Formula  Space group  Case  Functional  Remark  Result  experiment
W3TaSi8  Cmmm  -  rev-vdW-DF2  doubtful: it includes the strain energy of another functional's geometry  heat of formation -0.30 eV per atom  -
MgYAuAg  F-43m  -  r2SCAN  -  lowest optical-branch frequency at the BZ center (negative for an imaginary mode) 64.17 1/cm  -
Au7IP10  No. 162  -  r2SCAN  -  cell volume per atom 20.9 Å3/atom  volume = 20.44 Å³/atom (diffraction)
Al5Ca4Si6  No. 36  -  r2SCAN  -  electronic density of states at the Fermi level N(E_F) 0.20 per eV per atom  -
Bi6O8S  R-3  -  HLE16  -  m_e* 0.55 m₀  -
CuFePt  No. 11  -  r2SCAN  -  modulus of rigidity 56.4 GPa; Young modulus 154 GPa; Poisson coefficient 0.36; crystallographic density D_x 13.2 g cm⁻³; inverse volume compressibility 187 GPa; universal anisotropy 1.0  -
As2Ba2Mg  No. 36  As vacancy (VAs), site 4a at 0 0.44 0.8  r²SCAN+rVV10 with HSE06 band edges  -  zero-phonon energy for electron capture at a centre of charge +2 0.76 eV; relaxation energy for electron capture in charge state +2 0.23 eV; average phonon energy ⟨ħω⟩ for electron trapping at a defect of charge +2 19 meV; Huang–Rhys factor S (lower bound, electron capture, q = +2) 11.9; classical barrier for nonradiative electron capture in the +2 charge state 0.31 eV; peak emission energy E_em for electron capture at charge +2 (if radiative) 0.53 eV  -
MoNi4Pd3  I4/mmm  -  r2SCAN  -  reflectance (λ = 450 nm) 71 %; reflectance (λ = 550 nm) 71 %; reflectance (λ = 633 nm) 70 %; reflectance (λ = 650 nm) 69 %  -
GdHCl2  P63/mmc  -  r²SCAN+rVV10  -  energy above the convex hull 0.0 meV per atom; cohesive energy 4.40 eV per atom; crystallographic density D_x 4.75 g cm⁻³  -
Mn6SiV5  No. 65  (010) facet, 18.0 Å film  PBEsol  doubtful  E_surf 3.53 J m-2  -
GeN6Sr7  No. 60  Al substituting for Ge (AlGe), in equilibrium with the phases into which the crystal would decompose  r²SCAN with HSE06 band edges  -  charge-state 0 formation energy (E_F at the VB maximum) 1.40 eV; charge-state -1 formation energy (E_F at the VB maximum) 2.01 eV  -
Al2AuTi3  No. 123  -  EAM (force field)  -  bulk elastic modulus 66 GPa  -
AlGaP2  No. 160  -0.75% biaxial strain in the (0001) plane  PBEsol on HSE06 bands+SOC  -  isotropic average of the electron mobility at T = 300 K 332.4 cm2/V·s; μ_n (∥ strain plane, avg., 300 K) 284.1 cm2/V·s; out-of-plane component of the electron mobility μ_n under in-plane strain (300 K) 428.9 cm2/V·s; mean mobility of holes parallel to the strained plane at 300 K 256.6 cm2/V·s  -
Cl5Na  No. 8  -  HSE06  -  calculated smallest direct gap 3.36 eV; calculated E_g^SOC 3.14 eV  -
Nb4PtC2  Cmcm  -  r2SCAN  -  hyperbolic spectral bandwidth Δ(ħω) 0.00 eV; interband ε_2 averaged over 800–2500 nm 53  -
lutetium scandium oxide (LuScO3)  No. 194  -  r²SCAN shifted to the HSE06 gap  -  lowest photon energy with direct absorption coefficient α_dir ≥ 1 μm⁻¹ 5.72 eV; calculated absorption onset energy minus bandgap 0.93 eV; lowest photon energy with direct absorption coefficient α_dir ≥ 10 μm⁻¹ 6.86 eV; direct absorption coefficient at 589 nm 0.00 per μm; η_max of an ideal 0.5 μm thick solar cell (direct transitions only) 0.0 %  -